Formula & Symmetry & Case & Functional & Remark & Result & experiment \\
\hline
C$_{4}$H$_{6}$N$_{7}$NaO$_{2}$ & P2$_{1}$/c & V$_{\mathrm{H}}$ defect, site 4e at 0.49 0.59 0.25, in equilibrium with the phases into which the crystal would decompose & r²SCAN+rVV10 with HSE06 band edges & - & defect formation energy at mid-gap 1.18 eV & - \\
PdNiSn2 & P-3m1 & - & MACE-MPA-0 (machine-learned potential) & - & shear modulus (VRH average) 35.11 GPa; VRH-averaged elastic modulus E 93.55 GPa; c$_{11}$ 125.2 GPa; c$_{12}$ 83.37 GPa; c$_{13}$ 66.80 GPa; c$_{33}$ 152.8 GPa & - \\
Mn2Pd3CuIn2 & R3m & - & r2SCAN & - & ω$_{p}$ 6.12 eV; root mean square (RMS) electron velocity on the Fermi surface 8.30 ×10⁵ m/s; λ × ρ$_{0}$ 11.7 ×10⁻¹⁶ Ω m²; minimum unscreened plasma frequency 5.55 eV; plasma frequency along the direction where it is highest 6.39 eV; resistivity–mean free path product along the best axis 10.8 ×10⁻¹⁶ Ω m² & - \\
Mg-Ga-Sn compound Mg$_{14}$GaSn & Amm2 & - & r2SCAN & - & density of states at the Fermi level 0.38 per eV per atom & - \\
SiC & Cmmm & at 6 GPa & r²SCAN+D3(BJ) & doubtful: the k-mesh, or the interpolation on it, may be too coarse; without LO-TO splitting & maximum zone-center phonon frequency (no LO-TO splitting) 1473 cm-1 & SiC (3-layer polytype, F-43m) at ambient pressure: highest zone-centre phonon 795 cm⁻¹ (Raman) \\
Bi6Ti3WO18 & P1 & - & r2SCAN & - & atomic volume 13.1 Å^3/atom & - \\
(0001)-oriented tysonite-type BiF$_{3}$ surface & - & 7.2 Å film & HSE06 & - & calculated direct gap E$_{g}$,dir 6.247 eV & - \\
LaCo$_{2}$Ge$_{2}$ (lanthanum cobalt germanide) & I4/mmm & - & r2SCAN & not an altermagnet & spin polarisation of the current along its most favourable direction 0.00 %; maximum altermagnetic spin splitting 0.00 eV; mean altermagnetic band splitting 0.000 eV & - \\
TlBiP$_{2}$S$_{6}$ & P2$_{1}$ & - & r2SCAN & signs depend on the cell's orientation & Pockels coefficient r$_{43}$ 1.28 pm/V; Pockels coefficient r$_{32}$ 0.43 pm/V & - \\
Zr-Ni-Zn compound Zr$_{3}$Ni$_{3}$Zn & Cmcm & - & r2SCAN & - & width of the hyperbolic region 0.00 eV; mean interband ε″ (800–2500 nm) 49 & - \\
ScAl4Sb4P & I-4 & - & r2SCAN & - & c$_{33}$ 83.54 GPa; c$_{44}$ 27.62 GPa; maximum zone-centre phonon frequency ω$_{max}$ of the modelled cell 384.9 cm-1; ΔE$_{mix}$ vs. I$\bar{4}$ ScAl$_{4}$P$_{5}$ and I$\bar{4}$ ScAl$_{4}$Sb$_{5}$ 36.28 meV atom⁻¹; Poisson's ratio (Hill) 0.328; speed of sound (longitudinal, polycrystalline) 4.725 km s⁻¹ & - \\
Rb$_{3}$Ce(BO$_{3}$)$_{2}$ & P$\bar{3}$m1 & - & r²SCAN+U & - & electron effective mass m* 0.57 m₀ & - \\